PtNiSi2 [Pmc21, orthorhombic], on the lattice of CoNiSi2
functional: r²SCAN
mean distance to the nearest neighbour: 2.237 Å
mean distance from the Pt site to its 6 nearest neighbours: 2.422 Å

Pm-3m KTaO3(100) on I4mm BaSrTi2O6(110) [perovskite (100)]
functional: r²SCAN+rVV10
work of separation: 1.18 J/m²
shortest distance across: 2.01 Å
interface dipole: -2.66 eV

NaSr3Be3(BO3)3F4 [R3m, rhombohedral]
functional: HSE
theoretical least direct gap: 6.80 eV
theoretical band gap with spin-orbit coupling: 6.77 eV

In2ZrSe3 [P21/m, monoclinic]
functional: HSE
theoretical least direct gap: 0.66 eV

Ca2CoTe4O10Cl2 [P-1, triclinic]
functional: r²SCAN+U
mean Bader basin volume (Ca): 12.1 Å³
mean Bader basin volume (Co): 9.5 Å³
mean Bader basin volume (Te): 18.9 Å³
mean Bader basin volume (Cl): 29.7 Å³
mean Bader basin volume (O): 14.9 Å³

ML antimonene in contact with AuIn2 (111)
functional: r²SCAN+rVV10
unrelaxed work of separation: 0.537 J/m²
spacing: 2.67 Å
work function of the contact: 4.23 eV
change of vacuum level on adding the sheet: -0.0398 eV

YScZn2Sn2 [P63/mmc, hexagonal]
functional: r²SCAN
unscreened plasma energy of free electrons: 2.26 eV
least unscreened plasma energy over polarisations: 1.77 eV
lowest plasmon: 13.83 eV
sunlight absorbed by an opaque piece: 45 %
daylight through a 10 nm film: 20 %
width of hyperbolic range: 0.00 eV

sphalerite-type cadmium selenide, V_{Cd}, in the growth that favours it most
functional: r²SCAN+rVV10 with HSE06 band edges
formation energy with Fermi level in mid gap: 1.68 eV

Sr3Co(CN)3 [P63/m], at 300 K
functional: r²SCAN
isochoric heat capacity: 1.74 MJ/(m³ K)

C7H5ClO2Ru [P21/c]
functional: r²SCAN+rVV10 shifted to the HSE06 gap
onset of direct absorption at 1 per μm: 4.09 eV
theoretical onset above band gap: 0.03 eV
onset of direct absorption at 10 per μm: 4.84 eV
direct absorption at 589 nm: 0.00 per μm
efficiency of an ideal solar cell 0.5 μm thick by direct absorption: 0.0 %

Rb3AsSe4 [Pnma, orthorhombic], at 300 K
functional: r²SCAN+rVV10
lattice thermal conductivity within one 100 nm grain (a): 0.31 W/(m K)
lattice thermal conductivity within one 100 nm grain (b): 0.39 W/(m K)
lattice thermal conductivity within one 100 nm grain (c): 0.29 W/(m K)

quaternary Heusler VCoRuSi
functional: r²SCAN
theoretical whole band gap of the insulating spin: 0.34 eV

Mn5Pt [P-62m, hexagonal]
functional: GGA-PBEsol
formation energy: -0.10 eV per atom

NaIn3P2Te2 [P-4m2]
functional: HISS+SOC
theoretical smallest direct gap: 1.482 eV

In2Ga2Al [P4/mbm, tetragonal]
functional: r²SCAN
interband ε2 (0.5 eV): 203
interband ε2 (0.75 eV): 136
interband ε2 (1 eV): 71
interband ε2 (1.25 eV): 54
interband ε2 (1.5 eV): 35
interband ε2 (2 eV): 21

double perovskite Ba2CoWO6
functional: DFT-LDA
volume: 12.5 Å³ per atom
experiment: volume = 13.30 Å³/atom (diffraction)

FrUF6 [R-3, rhombohedral]
functional: r²SCAN+U
energy above hull: 0.0 meV/atom
density: 5.89 g/cm³

P2Se [P21/m, monoclinic], +1.5% biaxial strain in the (001) plane, other dimensions held
functional: rVV10
energy relative to the unstrained cell: 3.184 meV/atom
mean in-plane stress, positive in tension: 1.453 GPa

Sc4CoAg [F-43m]
functional: r²SCAN
states at the Fermi level per eV per atom of its element (Sc 3d): 1.19
states at the Fermi level per eV per atom of its element (Co 3d): 0.57
states at the Fermi level per eV per atom of its element (Ag 4d): 0.032

BaSb2B2O7 [R32], Si on B's site, in the growth that favours it most
functional: r²SCAN with HSE06 band edges
formation energy with Fermi level in mid gap: 0.20 eV

Sr4ZnCdSn4O2S12 [P-4, tetragonal], on the lattice of Sr4ZnCdGe4O2S12
functional: MACE-MPA-0 (machine-learned potential)
bulk modulus: 52 GPa

Mg3Co4Si4 [I-43m, cubic]
functional: GGA-PBEsol
theoretical band gap: 0.00 eV

TaCoB2(210) slab [Pnma, orthorhombic]
functional: the study of adsorption in HSE06 (starting from r²SCAN's structures)
adsorption energy of H by HSE06: -0.87 eV
adsorption energy of N by HSE06: -1.25 eV
adsorption energy of H less that of N by HSE06: 0.38 eV

KAgCdSe2 [P2/c, monoclinic]
functional: vdW-DF3-opt2
remark: doubtful: it includes the strain energy of another functional's geometry
formation energy: -0.63 eV per atom